Calculated properties

r²SCAN predicts that Ca2AgSn [Fm-3m] has a ħω_p of 4.11 eV, a root mean square (RMS) electron velocity on the Fermi surface of 5.67 ×10⁵ m/s and a resistivity–mean free path product (ρλ) of 18.7 ×10⁻¹⁶ Ω m².
r²SCAN predicts that CsAl(SeO4)2 [C2/m] has an E_form of -1.51 eV per atom.
HSE predicts that BiScNpO6 [P-31c, trigonal] has a calculated band gap of 2.83 eV.
As measured, unstrained Y2O3 (Ia-3) has a volume of 14.89 Å³/atom (diffraction). GGA-PBEsol predicts that B-type Y2O3 (+4.5% biaxial strain in the (010) plane) has a V/N of 14.3 Å^3/atom.
HSE predicts that Pb3Ge3Si2 [Pmm2, orthorhombic] (remark: doubtful: it includes the strain energy of another functional's geometry) has an E_form of 0.30 eV per atom.
GGA-PBEsol gives LuZn3InO6 [R3m, rhombohedral] a hole effective mass m_h* harmonically averaged over directions of 0.960 mₑ, a G_VRH of 44.91 GPa, a Young's modulus E in the Hill approximation of 121.3 GPa, an elastic stiffness constant C11 of 214.3 GPa and an elastic stiffness constant C12 of 136.2 GPa.
r²SCAN + spin-orbit coupling predicts that Rb2Ca(SeO3)2 [R-3m, rhombohedral] has a spin splitting ΔE_VB of 0.00 meV, a spin-splitting parameter α of the valence band of 0.00 eV Å, a magnitude of the conduction-band spin splitting of 0.00 meV and a linear spin-splitting coefficient of the conduction band of 0.00 eV Å.
r²SCAN+rVV10 gives a Ti3AlC2(0001)/LaZn5(0001) stack an ideal work of separation of 4.04 J/m², a shortest interatomic distance across the interface of 2.71 angstrom and a contact potential difference (CPD) of 0.00603 eV.
GGA-PBEsol gives PtCo3 [Pm-3m] (on the lattice of PtCu3) (remark: without LO-TO splitting) a maximum zone-center phonon frequency (no LO-TO splitting) of 189 cm⁻¹.
SCAN predicts that B1 YbAs has a total magnetic moment per atom of 0.00 μB per atom.
r²SCAN gives Sc3NS2 [Immm, orthorhombic] a calculated band gap of 0.00 eV.
r²SCAN predicts that La2MgSi3 [Fmmm, orthorhombic] has an ε_2^inter(3 eV) of 14 and an ε_2^inter(5 eV) of 7.6.
r²SCAN gives HfVNi2Cu2Al2 [P-4m2] a V spin moment magnitude (with SOC) of 0.47 μ_B.
r²SCAN gives ScGa7N8 [Cm, monoclinic] a total magnetic moment per atom of 0.00 μB per atom.
r²SCAN + spin-orbit coupling gives electrons in M'-YTaO4 [P2/c] a Seebeck coefficient at 600 K and a carrier concentration of 1e+18 cm⁻³ of -725 μV K⁻¹, a Seebeck coefficient at 600 K and a carrier concentration of 1e+19 cm⁻³ of -527 μV K⁻¹, a Seebeck coefficient at 600 K and a carrier concentration of 1e+20 cm⁻³ of -330 μV K⁻¹ and a Seebeck coefficient at 600 K and a carrier concentration of 1e+21 cm⁻³ of -149 μV K⁻¹.
r²SCAN+rVV10 gives CsKPb2As2 [P3m1, trigonal] a distance to the convex hull of 10 meV atom⁻¹, a crystal binding energy relative to isolated atoms of 2.81 eV per atom, a ρ_calc of 5.86 g/cm3 and a SOC-corrected formation energy of -0.452 eV per atom.
r²SCAN predicts that Y2MgPdO6 [P2_1/c, monoclinic] has a b-axis hole mass m_h,b of 2.3 mₑ, a hole effective mass m_h* at 10° from [100] of 2.4 mₑ and an effective hole mass along a direction tilted 10° from the normal to the a–b plane of 3.3 mₑ.
r²SCAN+rVV10 gives chalcopyrite AgGaTe2 a total magnetic moment per atom of 0.00 μB per atom.
r²SCAN predicts that Co4PtNi4 [I4/mmm, tetragonal] (-2.4% uniaxial strain along [100]) has a density of states within about 0.2 eV of the Fermi energy of 0.808 states/eV per atom, a spin polarisation of the electronic states near the Fermi level of -65.37 %, a largest on-site spin moment of 1.949 μ_B, a total energy per atom referenced to zero strain of 6.368 meV atom⁻¹ and a uniaxial tensile stress (negative in compression) of -7.760 GPa.
r²SCAN gives Sc6Ru5Au [Immm, orthorhombic] a real part of the dielectric function at 633 nm of 0.65 and an imaginary part of the dielectric function at 633 nm of 14.
r²SCAN gives Ba4Pd3Zn [Pmm2] an ε_2^inter(3 eV) of 9.6 and an ε_2^inter(5 eV) of 3.3.
r²SCAN+rVV10 predicts that a film of Pt(001) on LiYF4(101) (remark: this method failed a lab check: a work of adhesion's change between two substrates) has an ideal work of separation of 0.54 J/m², a W_ad (capped at 2γ_metal) of 0.54 J/m² and an equilibrium contact angle of 142 deg.
r²SCAN gives Nb2Ti3V4 [P-3m1] (-1% biaxial strain in the (0001) plane) an ε_⊥ (normal to the (0001) plane) of 1.242 %.
r²SCAN+rVV10 predicts that K4Na2SbAs [P-6m2, hexagonal] has an EFG V_zz (Sb) of 3.30 ×10²¹ V/m², a Sb quadrupolar asymmetry parameter η_Q of 0.00, an abs(C_Q) for Sb of 43.4 MHz, a highest NQR transition frequency for Sb of 13.0 MHz, an EFG V_zz (As) of -1.68 ×10²¹ V/m² and an As quadrupolar asymmetry parameter η_Q of 0.00.